Calculated properties

formula & space group & case & functional & γ [mJ/(mol K²)] & experiment \\
\hline
Ti2CdC & No. 194 & - & PBEsol+DMFT & 5.772 & - \\
Ni2AuZn & I4/mmm & -2.25% biaxial strain in the (001) plane & PBEsol+DMFT & 12.876 & - \\
ScBi3Ru2O9 & No. 12 & 15 GPa & PBEsol+DMFT & 41.25 & - \\
orthorhombic SrRuO3 & - & - & PBEsol+DMFT & 33.720 & Sommerfeld coefficient 30 mJ/(mol K²) (from 1 to 7 K, by relaxation calorimetry, on a polycrystal) \\
Y3Ru2In & No. 123 & - & PBEsol+DMFT & 7.998 & - \\
TiAl5 & No. 12 & - & PBEsol+DMFT & 12.000 & - \\
MgCo2BiO6 & No. 146 & 4 GPa & PBEsol+DMFT & 13.24 & - \\
Co4PdCu & No. 174 & uniaxial strain ε = +1.6% along [11-20] & PBEsol+DMFT & 172.26 & - \\
ZrTiNi & No. 129 & at the lattice parameters of ZrTiPd & PBEsol+DMFT & 12.162 & - \\
VMnFeGa & F-43m & +3.6% uniaxial strain along [111], other dimensions held & PBEsol+DMFT & 19.900 & - \\
MoFePtNi & No. 119 & - & PBEsol+DMFT & 53.28 & - \\
LuTi2Mn3 & No. 123 & - & PBEsol+DMFT & 47.022 & - \\
VTiSiC3 & No. 156 & - & PBEsol+DMFT & 7.962 & - \\
LaNi2SnP(100) & No. 129 & thickness t = 6.4 Å & PBEsol+DMFT & 7.160 & - \\
NiCu4Al2 & No. 166 & - & PBEsol+DMFT & 5.761 & - \\
ZrVP & No. 189 & at the lattice parameters of ZrMoP & PBEsol+DMFT & 14.763 & - \\
TiZrCN & No. 160 & uniaxial strain ε = -1.6% along [1-100] & PBEsol+DMFT & 3.168 & - \\
Ni8P & No. 139 & - & PBEsol+DMFT & 67.464 & - \\
RhPt5 & No. 65 & (010) biaxial strain, ε = +3% & PBEsol+DMFT & 31.542 & - \\
VFeRhPt & No. 47 & 12 GPa & PBEsol+DMFT & 15.128 & - \\
ZrMoN & No. 31 & - & PBEsol+DMFT & 4.515 & - \\
CoNi2Pt2 & No. 5 & - & PBEsol+DMFT & 75.85 & - \\
TaNi2Ga & Fm-3m & - & PBEsol+DMFT & 5.392 & - \\
V3C2 & No. 167 & - & PBEsol+DMFT & 11.150 & - \\